Calculated properties

| Formula | Space group | Case | lab value | Functional | Volume [A^3/atom] |
|---|---|---|---|---|---|
| Ti3TaAl2C2 | No. 156 | - | - | DFT (r2SCAN) | 14 |
| Ba3Pb2Si2 | No. 71 | - | - | DFT-PBEsol | 33 |
| V6CS2 | No. 12 | - | - | DFT (r2SCAN) | 12 |
| Ba2TiS4 | No. 62 | spin-restricted | Ba2TiS4 (Pnma): volume = 27.27 Å³/atom (diffraction) | r2SCANh | 28 |
| Hf3GeC | No. 63 | - | - | DFT (r2SCAN) | 17 |
| C5H8Cu2N4 | No. 33 | - | volume = 10.85 Å³/atom (diffraction) | r2SCAN+rVV10 | 10 |
| K5AuO2S | No. 123 | - | - | DFT (r2SCAN) | 27 |
| Ba2SrTlO | No. 123 | - | - | HSEsol | 30 |
| ZrTi3In2N2 | No. 156 | - | - | DFT (r2SCAN) | 15 |
| Rb2Cm3O6 | No. 12 | - | - | DFT (r2SCAN) | 20 |
| InSbO4 | P21/c | - | - | DFT-PBEsol | 12 |
| RbBO2 | No. 167 | - | volume = 16.12 Å³/atom (293 K, diffraction) | DFT (r2SCAN) | 16 |
| AgCd2AlSe4 | No. 121 | - | - | DFT (r2SCAN) | 27 |
| Pu3Co | Cmcm | - | volume = 21.98 Å³/atom (diffraction) | DFT (r2SCAN) | 24 |
| Ru63Rh | No. 42 | - | - | DFT (r2SCAN) | 13 |
| Hg2CdZnSe4 | P-42m | - | - | r2SCAN+rVV10 | 27 |